{"formula": "WOTeCl6", "sg": "C2", "xc": "hybrid DFT (HSE06)", "computed energy band gap [eV]": 0.84}
{"formula": "GeSiO4", "sg": "Cmmm", "case": "+2.25% shear strain between [001] and [100]", "xc": "GW (G₀W₀@PBE)", "computed energy band gap [eV]": 5.56}
{"formula": "HgTaS2", "sg": "Pbcm", "xc": "r²SCAN+rVV10", "magnetic moment per atom [μB per atom]": 0.00}
{"formula": "trigonal sodium aluminum silicide NaAlSi3", "sg": "P3m1, #156", "xc": "r²SCAN+rVV10", "ρ [g cm⁻³]": 2.16, "cohesive energy Ec [eV/atom]": 3.77, "density of states at the Fermi level [per eV per atom]": 0.232}
{"formula": "Rb2WO4", "sg": "Fd-3m", "xc": "DFT (r2SCAN)", "ρ [g cm⁻³]": 5.04, "energy relative to competing phases [meV atom⁻¹]": 55, "cohesive energy Ec [eV/atom]": 5.28}
{"formula": "orthorhombic trilithium heptaphosphide", "sg": "P212121, #19", "xc": "a learned potential, on a structure that the potential relaxed and DFT didn't", "equilibrium volume V0 from ML force field relaxation only (no DFT relaxation) [Å^3/atom]": 19.58, "MLFF formation energy E_form of the MLFF-optimised structure without DFT re-optimisation [eV/atom]": -0.345, "ΔE_MLIP vs. competing phases (MLIP-relaxed, not DFT-relaxed) [meV atom⁻¹]": 74}
{"formula": "monoclinic KO8P2Pt", "sg": "C2/m, #12", "xc": "DFT (r2SCAN)", "computed energy band gap [eV]": 0.00}
{"formula": "rocksalt strontia", "sg": "Fm-3m, #225", "xc": "DFT (r2SCAN)", "static dielectric constant κ": 17.0, "experiment": "static permittivity = 13.3 (273 K, dielectric measurement at 2 MHz)"}
{"formula": "double perovskite LiBa2ReO6", "sg": "Fm-3m", "case": "no spin", "xc": "DFT (r2SCAN)", "computed Eg^dir [eV]": 2.36}
{"formula": "rhombohedral lead zirconium hafnium oxide Pb2ZrHfO6", "sg": "R3m, #160", "xc": "revPBE", "remark": "doubtful: it includes the strain energy of another functional's geometry", "enthalpy of formation [eV/atom]": -2.35}
{"formula": "trigonal lanthanum gallium aluminum hydride LaGaAlH", "sg": "P3m1, #156", "xc": "hybrid DFT (HSE06)", "computed energy band gap [eV]": 0.00}
{"formula": "rhombohedral calcium nickel manganese oxide Ca2NiMnO6", "sg": "R3, #146", "xc": "r²SCAN+U", "ρ [g cm⁻³]": 4.24, "energy relative to competing phases [meV atom⁻¹]": 86}
{"formula": "monoclinic lithium zinc gold chloride LiZnAuCl4", "sg": "P2, #3", "xc": "r²SCAN+rVV10", "computed energy band gap [eV]": 3.16}
{"formula": "monoclinic GePt4Rh2Si", "sg": "Cm, #8", "case": "spin polarisation off", "xc": "DFT (r2SCAN)", "enthalpy of formation [eV/atom]": -0.45}
{"formula": "hexagonal barium palladium phosphide BaPdP", "sg": "P63/mmc, #194", "xc": "DFT (r2SCAN)", "enthalpy of formation [eV/atom]": -1.07}
{"formula": "CaNi2P2", "sg": "I4/mmm", "xc": "PET-OMAD-S (machine-learned potential)", "bulk modulus B [GPa]": 124}